SnP₂ (space group Pa-3) by DFT (LDA) -> density of states within about 0.4 eV of the Fermi level 0.261 states/eV per atom
a-O₀.₆₆₆₇Ge₀.₃₃₃₃, germanium-site ruthenium, mean value for the sites sampled by DFT-HSE06 (remark: this method missed its lab check; a learned potential made the glass) -> vertical level above valence band (charge -1 to 0) 2.99 eV, vertical level below conduction band (charge -1 to 0) 2.23 eV, vertical level above valence band (charge -2 to -1) 4.23 eV, vertical level below conduction band (charge -2 to -1) 0.99 eV
CsSbPo₂ (space group P2₁/c), antimony-site aluminum by r2SCAN+rVV10 with HSE06 band edges -> zero phonon line (hole capture at charge +1) 0.52 eV, relaxation energy (hole capture at charge +1) 0.44 eV, mean phonon energy (hole capture at charge +1) 3 meV, lower bound on the Huang Rhys factor (hole capture at charge +1) 170.5, classical barrier to nonradiative capture (hole capture at charge +1) 0.00 eV
BiOS (space group I4/mmm), electrons in the conduction band by r2SCAN + spin-orbit coupling (remark: The undoped crystal's own electrons and holes change the coefficient by 10 μV/K or more up to 10¹⁸ per cm³ at 600 K and up to 10¹⁹ at 900 K, and the second set's often at heavier doping and lower temperature too. Those values hang on the gap, and on giving electrons and holes the same relaxation time. r2SCAN usually makes a gap too narrow. HSE06 gives these bands a gap of 0.92 eV) -> Seebeck coefficient at 600 K (doping 1e+18 per cm³) -219 μV/K, Seebeck coefficient at 600 K (doping 1e+19 per cm³) -282 μV/K, Seebeck coefficient at 600 K (doping 1e+20 per cm³) -112 μV/K
Cu₂O(SO₄) (space group C2/m) by r2SCANh (remark: in its own antiferromagnetic order) -> net magnetic moment 0.00 μB/atom; vs experimental value: CuS0.5O2.5 (alloy, C2/m): saturation moment per atom = 0.0575 μB (along b, 1.5 K, neutron diffraction)
NbRu5 (space group P-62m) by DFT-HSE06 -> lowest optical phonon at the zone centre (negative if imaginary) 161.3 cm⁻¹
cubic BAs (space group F-43m), C on As's site next to interstitial H by DFT-HSE06 -> binding energy (positive if they attract) (Fermi level at the valence band's top) 1.93 eV, binding energy (positive if they attract) (Fermi level at mid-gap) 1.65 eV, binding energy (positive if they attract) (Fermi level at the conduction band's bottom) 0.52 eV, binding energy (positive if they attract) (between neutral defects) 2.56 eV
Mg₃Pt₂Au (space group P4/mmm) by DFT-r2SCAN -> formation energy -0.80 eV/atom
Rb₃BiSe₃ (space group P2₁3) by r2SCAN+rVV10 shifted to the HSE06 gap -> onset of direct absorption at 10 per μm 3.00 eV, direct absorption at 589 nm 0.00 per μm, efficiency of an ideal solar cell 0.5 μm thick by direct absorption 5.8 %
ZnIn₄P₄S (space group R3m), aluminum interstitial defect by r2SCAN, against HSE06's band edges -> defect's deepest level, from the nearer band edge 0.48 eV
Sr₂PaNpS₆ (space group P2₁/c) by r2SCAN+rVV10 -> mean Bader charge (Sr) 1.57 e, mean Bader charge (Pa) 2.35 e, mean Bader charge (Np) 1.91 e, mean Bader charge (S) -1.23 e
TiNi5Sb (space group P4/mmm) by DFT-r2SCAN -> unscreened plasma energy of free electrons 2.36 eV, least unscreened plasma energy over polarisations 2.06 eV, lowest plasmon 14.72 eV, plasmonic quality −ε1/ε2 at 633 nm 0.44, sunlight absorbed by an opaque piece 35 %, daylight through a 10 nm film 16 %
SiGeO₄ (space group P1), at p = 4 GPa by DFT-HSE06 -> lowest optical phonon at the zone centre (negative if imaginary) 73.65 cm⁻¹
dioptase (CuSiO₃·H₂O) by r2SCAN shifted to the HSE06 gap -> refractive index at long wavelengths 1.64, electronic permittivity 2.69, refractive index at 589 nm 1.66, birefringence at long wavelengths 0.057, birefringence at 589 nm 0.064, Abbe number 40; vs experimental value: size of the birefringence = 0.053 (dioptase, at 589 nm)
Ba₃In₃Sn₈ (space group Immm) by DFT-r2SCAN -> formation energy -0.38 eV/atom
thortveitite-type Sc₂Ge₂O₇ by r2SCAN+rVV10 -> formation energy -2.81 eV/atom